Simulation summary

SmFeC2 (space group Amm2, no. 38), double counting: fixed, kelvin: 600 by PBEsol+DMFT at 600 K with a fixed double counting, paramagnetic (remark: 4f levels left out; 4f moments left out) => DMFT-calculated electronic gap of the paramagnet 0.0 eV, DMFT mass enhancement 1.7, DMFT-calculated electronic heat capacity coefficient per f.u. 12.6 mJ/(mol K²), DMFT persistent local moment 0.7 Bohr magnetons, DMFT instantaneous local magnetic moment 1.88 Bohr magnetons
Lu4Pt3 (space group P4/mmm) by r²SCAN => bandwidth of hyperbolic dispersion 0.00 eV, chroma C* 25, lightness index L* 83, a* -7, b* component in CIE L*a*b* color space 25, plasma energy (minimum over polarisation directions) 4.58 eV
cubic perovskite CsF$_{3}$Hg (space group Pm$\bar{3}$m, No. 221) by PET-MAD-S 1.6 (machine-learned potential) => Hill-averaged shear modulus G$_{H}$ 17.78 GPa, VRH Young's modulus 48.38 GPa, elastic modulus C$_{11}$ 89.85 GPa, elastic modulus C$_{12}$ 41.65 GPa, elastic modulus C$_{44}$ 14.48 GPa
CsInS$_{2}$ (space group R$\bar{3}$m, No. 166) by r²SCAN+rVV10 => mass density 4.88 g cm⁻³, E$_{compound}$ − E$_{competing}$ phases 97 meV atom⁻¹, cohesive energy E$_{c}$ 3.51 eV/atom
O$_{6}$RhSr$_{2}$Ta (space group I4/m, No. 87) by r²SCAN+rVV10 => E$_{form}$ -2.81 eV/atom
CaGaSiH (space group P3m1), +3% biaxial strain in the (0001) plane by HSE => calculated lowest direct bandgap 1.465 eV
Tl4MnS3 (space group P3m1) by r²SCAN => mass density 7.08 g cm⁻³, E$_{compound}$ − E$_{competing}$ phases 80 meV atom⁻¹, cohesive energy E$_{c}$ 3.08 eV/atom
IrRu (space group P4/mmm, No. 123), in the NbIr lattice by GGA-PBEsol (remark: without LO-TO splitting) => ω$_{max}$(Γ) 103 cm^-1
HfN$_{2}$ (space group P6$_{3}$/mmc, No. 194) by r²SCAN+D4 => net magnetic moment μ 0.00 μ_B/atom
AlLu$_{3}$O$_{6}$ (space group P2$_{1}$/c, No. 14) by GGA-PBE => mass density 9.11 g cm⁻³, E$_{compound}$ − E$_{competing}$ phases 102 meV atom⁻¹, cohesive energy E$_{c}$ 6.77 eV/atom
BrCY (space group C2/m, No. 12) by r²SCAN+rVV10 => exfoliation energy 14.1 meV/Å²
AgBi$_{2}$Cs$_{4}$Rb (space group R$\bar{3}$m, No. 166) by r²SCAN+rVV10 => mass density 5.14 g cm⁻³, E$_{compound}$ − E$_{competing}$ phases 19 meV atom⁻¹, cohesive energy E$_{c}$ 1.99 eV/atom
Li2Se (space group P63mc) by r²SCAN => volume per atom 17.7 Å³ per atom; vs experimental value: Li2Se (Fm-3m): volume 18.05 Å³/atom (diffraction)
B$_{2}$LaRh$_{2}$ (space group I4/mmm, No. 139) by r²SCAN => mass density 7.93 g cm⁻³, cohesive energy E$_{c}$ 6.16 eV/atom, total density of states (TDOS) at E$_{F}$ 0.30 per eV per atom
tetragonal BaO$_{2}$ (space group I4/mmm, No. 139), under 5 GPa pressure by PBE+D3(BJ) => calculated lowest direct bandgap 2.169 eV
Ge$_{2}$O$_{6}$Si (space group C2, No. 5) by r²SCAN => mass density 3.76 g cm⁻³, E$_{compound}$ − E$_{competing}$ phases 48 meV atom⁻¹, cohesive energy E$_{c}$ 5.45 eV/atom
Zr8MoTc (space group P4/m) by PET-OMAD, Reuss's bound at 300 K (on a structure that the potential relaxed and DFT didn't) => bulk modulus in the Reuss approximation at 300 K computed with a machine-learned force field 91 GPa
Cu$_{3}$IS$_{3}$Ti (space group R3m, No. 160) by GGA-PBE => net magnetic moment μ 0.00 μ_B/atom
BaMg$_{2}$Sb$_{2}$ (space group P$\bar{3}$m1, No. 164) by HSE => calculated lowest direct bandgap 2.197 eV
BiKS$_{2}$ (space group R$\bar{3}$m, No. 166) by r²SCAN => E$_{form}$ -0.93 eV/atom
NaO$_{6}$RuSrTi (space group C2/m, No. 12) by r²SCAN+rVV10 => calculated E$_{g}$^dir 0.21 eV
akimotoite (MgO$_{3}$Si) by r²SCAN, of the electrons alone, at long wavelengths => refractive index 1.731, double refraction 0.029; vs experimental value: MgO3Si (clinoenstatite): refractive index 1.66 (at 589 nm, single listed index); MgO3Si (enstatite, Pbca): size of the birefringence 0.01 (at 589 nm)
Cu3TaTe4 (space group P-43m), gap: HSE06, wavelength: 1550, thickness: 500 by r²SCAN+rVV10 with independent particles and HSE06's gap, at long wavelengths => static refractive index in the independent-particle approximation 3.05, long-wavelength birefringence in the independent-particle approximation 0.000
CdP2 (space group Pna21) by r²SCAN+rVV10 (remark: without LO-TO splitting) => ω$_{max}$(Γ) 467 cm^-1; vs experimental value: CdP2 (P43212): highest zone-centre phonon 465.7 cm⁻¹ (single crystal, infrared reflectance)
IKO$_{6}$Pb (space group P312, No. 149) by r²SCAN+rVV10 => mass density 5.29 g cm⁻³, E$_{compound}$ − E$_{competing}$ phases 34 meV atom⁻¹, cohesive energy E$_{c}$ 3.41 eV/atom
LaO$_{6}$SrTaZn (space group F$\bar{4}$3m, No. 216) by r²SCAN => volume per atom 12.8 Å³ per atom
Th2GeP (space group R-3m) by GGA-PBEsol => net magnetic moment μ 0.00 μ_B/atom
CsCl-type RuSi, uniaxial strain ε = -0.75% along [110] by PET-OMAD-S (machine-learned potential) => lowest q = 0 optical phonon frequency ν$_{opt}$ (minus sign if imaginary) 229.1 cm^-1
O$_{2}$Os (space group P2$_{1}$/c, No. 14) by r²SCAN => volume per atom 10.5 Å³ per atom; vs experimental value: O2Os (P42/mnm): volume 10.75 Å³/atom (diffraction)
rock-salt ClLi by optB88-vdW => volume per atom 17.0 Å³ per atom; vs experimental value: volume 17.00 Å³/atom (diffraction)
CoNiSi$_{4}$ (space group P4/mmm, No. 123) by MACE-MPA-0 (machine-learned potential) => E$_{form}$ -0.45 eV/atom
HT-LiCoO2 by a learned potential, quasi-harmonic to first order, on a structure that the potential relaxed and DFT didn't => MLIP-predicted CLTE at T = 300 K, averaged over the three axes 11.2 ppm/°C, thermodynamic Grüneisen parameter at 300 K computed with a machine-learned interatomic potential 1.40, constant-volume temperature derivative of pressure at 300 K from a machine-learned force field 5.09 MPa/K, MLIP-predicted coefficient of thermal expansion α$_{a}$ at 300 K 8.0 ppm/°C, α$_{b}$ (300 K, MLIP) 8.0 ppm/°C, axial thermal expansivity (1/c)(dc/dT) at 300 K from an ML potential 17.6 ppm/°C; vs experimental value: linear thermal expansion coefficient 13 10⁻⁶/K (polycrystal, 95% dense, 323 to 673 K, dilatometry)